First-principles data

Crystal	Space group	Case	Functional	Remark	Result	measured
orthorhombic silver sulfide	Cmcm	-	hybrid DFT (HSE06)	doubtful: it relaxed to a cell whose proportions differ from the given one's by over 8%	volume per atom 22.4 Å³ per atom	Ag2S (P21/c): volume = 17.97 Å³/atom (diffraction)
rhombohedral CaSc2TiO6	R3	O vacancy defect, 9b position, fractional coordinates 0.08, 0.71, 0.28	r2SCAN with HSE06 band edges	further charges may be stable	number of unpaired spins in charge state +2 0.00; number of unpaired spins in charge state +1 1; number of unpaired spins in charge state 0 0.00	-
orthorhombic LaPtAl	Pnma	-	DFT (r2SCAN)	-	elastic shear modulus 29 GPa; Young's modulus 80 GPa	-
α-cristobalite gallium phosphate	-	p-type conduction	r2SCAN+SOC	The holes are so heavy that they may hop rather than move in bands, which the calculation assumes	thermopower at 300 K for a doping level of 1e+18 cm⁻³ 772 μV K⁻¹; thermopower at 300 K for a doping level of 1e+19 cm⁻³ 574 μV K⁻¹; thermopower at 300 K for a doping level of 1e+20 cm⁻³ 378 μV K⁻¹; thermopower at 300 K for a doping level of 1e+21 cm⁻³ 193 μV K⁻¹	-
rhombohedral LiTb2FeO6	R-3	-	r2SCAN+U	-	Li-site V_zz 0.086 ×10²¹ V/m²; EFG asymmetry parameter η at the Li site 0.00; magnitude of the Li quadrupole coupling constant 0.083 MHz; highest-frequency Li NQR line 0.041 MHz; Fe-site V_zz 0.60 ×10²¹ V/m²; EFG asymmetry parameter η at the Fe site 0.13	-
cubic TiRuAl2	F-43m	under 8 GPa	PET-OMat-S (machine-learned potential)	-	volume per atom 13.9 Å³ per atom	-
tetragonal MgHgZn2S4	I-42m	substitutional Fe on the Mg site	r2SCAN with HSE06 band edges	-	PL FWHM (300 K, electron capture, initial charge +1) 0.33 eV	-
Zn6SSe5	P3m1	-	PET-OMat-S (machine-learned potential)	-	heat of formation -0.72 eV atom⁻¹	-
TaOIBrCl	C2/m	-	r2SCAN+rVV10	-	Ta 5d orbital occupancy per atom 2.8; occupied Ta 5d band center relative to the valence band maximum -3.95 eV; O 2p orbital occupancy per atom 4.8; occupied O 2p band center relative to the valence band maximum -3.94 eV; I 5p orbital occupancy per atom 5.1; occupied I 5p band center relative to the valence band maximum -1.59 eV	-
tetragonal CaLaZn(PO4)F4	I-4	-	DFT (r2SCAN)	-	theoretical density 4.51 g/cm^3; energy relative to the most stable decomposition products 91 meV per atom; energy of cohesion 5.44 eV atom⁻¹	-
monoclinic Sn2GeSi	C2	-	HSEsol	-	computed bandgap 0.37 eV	-
CaNiSbO(PO4)2	Pnma	-	r2SCAN+U	-	energy above the ground-state hull 94 meV per atom; theoretical density 4.10 g/cm^3; ΔE_f with SOC -2.298 eV atom⁻¹	-
tetragonal Rb2ZnGeSe4	I-42m	-	HSEsol	-	computed bandgap 2.67 eV	-
hexagonal Ca4Mg3H14(20-21) slab	P-62m	-	DFT (r2SCAN)	-	surface formation energy 0.70 J/m²	-
monoclinic Ta2Se5	P2_1/m	-	r2SCAN+rVV10	-	magnetic moment 0.00 μ_B/atom	-
triclinic C16H14BrNO2S2	P-1	-	r2SCAN+rVV10	-	mean Bader atomic volume of carbon 10.0 Å³; mean Bader atomic volume of hydrogen 6.4 Å³; mean Bader atomic volume of oxygen 13.7 Å³; mean Bader atomic volume of nitrogen 22.2 Å³; mean Bader atomic volume of sulfur 26.1 Å³; mean Bader atomic volume of bromine 34.1 Å³	-
vivianite-type Mg3(PO4)2·8H2O	-	-	hybrid DFT (HSE06)	-	computed lowest direct bandgap 7.08 eV	-
orthorhombic Sr2In3GaS8	P222	-	hybrid DFT (HSE06)	-	mean separation ⟨d⟩ between gallium and its 4 closest neighbors 2.309 angstrom	-
BaSrSTe	R3m	-	optB88-vdW	-	heat of formation -2.22 eV atom⁻¹	-
orthorhombic Ba2CoO4(101) slab	Pnma	terminated by 2 O, with Ba beneath	r2SCAN+U	-	computed E_g,surf 0.81 eV	-
Ba2ZnGe2OS6	P-421m	holes	HSE06+SOC	-	thermopower at 300 K for a doping level of 1e+18 cm⁻³ 707 μV K⁻¹; thermopower at 300 K for a doping level of 1e+19 cm⁻³ 509 μV K⁻¹; thermopower at 300 K for a doping level of 1e+20 cm⁻³ 313 μV K⁻¹; thermopower at 300 K for a doping level of 1e+21 cm⁻³ 125 μV K⁻¹	-
tetragonal Rb2HgGeSe4	I-42m	biaxial ε_∥ = -1%, (100) plane	DFT (PBEsol)	-	lowest ω_opt(Γ) (< 0 if imaginary) 34.12 1/cm; orientationally averaged electronic relative permittivity ε_r,∞ 6.218; n_∞ (orientational average) 2.494	-
cubic Y3In	Pm-3m	-	DFT (r2SCAN)	-	interband imaginary permittivity ε″ at 0.5 eV 41; interband imaginary permittivity ε″ at 0.75 eV 33; interband imaginary permittivity ε″ at 1 eV 30; interband imaginary permittivity ε″ at 1.25 eV 35; interband imaginary permittivity ε″ at 1.5 eV 35; interband imaginary permittivity ε″ at 2 eV 12	-
Pm-3m HoTl(111) on I4/mcm W5Si3(101)	-	-	r2SCAN+rVV10	-	work of separation W_sep 3.38 J/m²; shortest nearest-neighbor distance across the interface 2.65 angstrom; work function difference (film minus the substrate) -1.55 eV	-
rhombohedral Cd2GeTe2Se	R3m	-	r2SCAN+rVV10 with the gap of HSE06, with independent particles	-	n_max at 1550 nm 3.51	-
tetragonal AgGa2PSe2	I-4m2	-	DFT (PBEsol)	-	lowest ω_opt(Γ) (< 0 if imaginary) 32.42 1/cm; Tr(κ_L)/3 at 300 K 2.181 W/(m·K); basal-plane (⊥ c) lattice thermal conductivity at T = 300 K 2.798 W/(m·K); orientation-averaged phonon thermal conductivity at 300 K for isotopically pure material 2.200 W/(m·K)	-
monoclinic Zr6Ir5Pd	P2/m	-	DFT (r2SCAN)	-	shortest Zr–Ir distance 2.81 angstrom; shortest Zr–Pd distance 2.87 angstrom	-
tetragonal LiTa3Ir4Sb4	I-42m	121Sb Mössbauer parameters	DFT (r2SCAN)	-	site-averaged isomer shift δ_IS (rel. to InSb) 2.83 mm/s	-
orthorhombic Rb3AuBr6	Immm	-	r2SCAN+rVV10	-	Rb 4p orbital occupancy per atom 6.0; occupied Rb 4p band center relative to the valence band maximum -9.34 eV; Au 5d orbital occupancy per atom 9.2; occupied Au 5d band center relative to the valence band maximum -4.36 eV; Br 4p orbital occupancy per atom 5.5; occupied Br 4p band center relative to the valence band maximum -1.49 eV	-
LaNi4Al2	I4/mmm	-	MACE-MPA-0 (machine-learned potential)	-	bulk modulus K 108 GPa	-
La2CoInGa	P4/mmm	-	DFT (r2SCAN)	-	real dielectric function ε_1(633 nm) -1.6; imaginary part of the dielectric constant at a wavelength of 633 nm 16	-
triclinic Cu3Mo2O8(OH)2	P-1	-	DFT (r2SCAN)	-	elastic tensor component C45 -1.4 GPa; elastic tensor component C46 2.4 GPa; elastic tensor component C56 3.3 GPa	-